Within DFT-PBEsol, Al₃RhRu₂ [P3̄m1] is found to have a polycrystalline shear wave velocity of 3.876 km s⁻¹ and a Debye temperature from elastic constants of 543.9 K.

Cr₂Mn₂Te₅ [R3̄m] was studied in r2SCAN+rVV10, where its mass density equals 6.31 g/cm^3, its formation energy ΔEcp relative to the most competing phases equals 58 meV per atom, its E_coh equals 3.44 eV per atom and its electronic density of states at the Fermi level N(EF) equals 0.20 per eV per atom.

Within DFT (r2SCAN), NbThKO₅ [P4/nmm] is found to have a cell volume per atom of 17.6 Å^3/atom.

Within PBEsol+DMFT at 600 K, paramagnetic, SrLaTiO4 [P4/nmm] is found to have a DMFT mass renormalization of 2.1, a Sommerfeld constant per formula unit calculated within DMFT of 21.1 mJ/(mol K²), a largest unscreened (instantaneous) local moment along one axis within DMFT of 1.31 μ_B, a max. long-lived local moment mz (DMFT, PM phase) of 0.5 μ_B and a computed paramagnetic-phase band gap from dynamical mean-field theory of 0.0 eV.

rock salt RbH [Fm3̄m] was studied in GLLB-SC, where its computed band gap equals 6.73 eV. In experiments on it, the band gap is 4.91 eV (powder, optical transmission).

KScNiF6 [Imma] was studied in PBE+U, where its length of lattice vector a equals 7.366 Å, its lattice parameter b equals 7.677 Å and its cell parameter along the c axis equals 10.66 Å.

Within a calculation of effective masses (r2SCAN on HSE06's structure, without spin-orbit coupling), GaAcO₃ [R3̄c] is found to have a mh* along the lightest direction of 0.80 m_e, a highest hole effective mass in any crystal direction of 1.90 m_e, an energy separation to the next band at the valence band maximum of 0.71 eV, a minimum interband spacing to the next-higher band over near-edge electron states of 1.12 eV and a smallest energy separation to the next band among states near the valence band maximum of 0.11 eV.

Within DFT (r2SCAN), In₂RhZr₃Hf₃ [P6̄2m] is found to have a net magnetization of 0.00 Bohr magnetons per atom.

YEuBrF₄ [I4/mmm] was studied in DFT (r2SCAN), where its computed band gap equals 1.54 eV.

ScNi₂SbO₆ [R3] was studied in r2SCAN+U, where its maximum local moment m_max equals 1.68 μ_B, its magnetization equals 0.00 T and its energy of the lowest non-ferromagnetic order relative to the ferromagnetic state equals -15 meV per magnetic atom. As measured, it has an ordered moment of 1.87 μB (for Ni, in a helical model with equal moments, at 1.7 K, by neutron diffraction, on a powder).

Within r2SCAN+U, CoTaO4 [I41md] (no spin) is found to have a rigidity modulus of 121 GPa and a modulus of elasticity of 311 GPa.

Tl2SiCl6 [Fm-3m] was studied in DFT (r2SCAN), where its mass density equals 4.67 g/cm^3, its formation energy ΔEcp relative to the most competing phases equals 49 meV per atom and its E_coh equals 3.12 eV per atom.

Within r2SCAN+rVV10, ZrYI₆ [P1̄] is found to have a mass density of 4.94 g/cm^3, a formation energy ΔEcp relative to the most competing phases of 29 meV per atom and an E_coh of 3.72 eV per atom.

Within DFT-PBE, GaScN₂ [P3m1] (on the lattice of AlGaN2) is found to have an ε(0) of 10.9.

ZnMg₃Li₄As₄ [P4̄3m] was studied in DFT-PBEsol (remark: doubtful), where its relative permittivity εr (electronic contribution, averaged over directions) equals 8.963 and its long-wavelength refractive index n∞ averaged over polarisation directions equals 2.994.

TaRbF₆ [R3̄] (start: r²SCAN) was studied in G₀W₀@r2SCAN, where its minimum direct G0W0 band gap (r2SCAN starting point) equals 11.13 eV and its energy difference between the lowest direct and fundamental quasiparticle gaps (G₀W₀, r²SCAN starting point) equals 0.02 eV.

Within DFT (LDA), NiIn₂ [I4/mcm] (remark: without LO-TO splitting) is found to have a highest Γ-point phonon frequency of 221 1/cm.

Within a learned potential, at 300 K with vibrations, on a structure that the potential relaxed and DFT didn't, LaPdGe [Imm2] is found to have a mean atomic volume at T = 300 K from a machine-learned force field with lattice vibrations of 21.54 Å^3/atom.

HoOBr [P4/nmm] was studied in hybrid DFT (HSE06) (remark: 4f levels left out), where its computed direct band gap equals 5.59 eV.

RuAgCu2 [I-4m2] was studied in MACE-MPA-0 (machine-learned potential), where its elastic tensor component C11 equals 142.7 GPa, its elastic tensor component C12 equals 146.6 GPa, its elastic tensor component C13 equals 118.8 GPa, its elastic tensor component C33 equals 184.3 GPa and its elastic tensor component C44 equals 64.57 GPa.

Ga-doped Si (10^19.45 cm⁻³) grown at 1200 °C was studied in VASP (PBEsol with hybrid band edges) (remark: in holes, at the solubility limit), where its log₁₀(doping limit/cm⁻³) equals 20.04.

PON [Pna2₁] was studied in DFT (r2SCAN), where its mass density equals 2.72 g/cm^3, its formation energy ΔEcp relative to the most competing phases equals -52 meV per atom and its E_coh equals 4.95 eV per atom.

the (001) WNb₂ surface [Fmmm] (13.7 Å film) was studied in DFT-PBE, where its workfunction equals 4.49 eV.

Within isotropic Eliashberg theory in r2SCAN, A15 SnTa₃ is found to have an isotropic Migdal–Eliashberg critical temperature of 20.0 K. Experimentally, it has a superconducting temperature of 8.4 K (A15).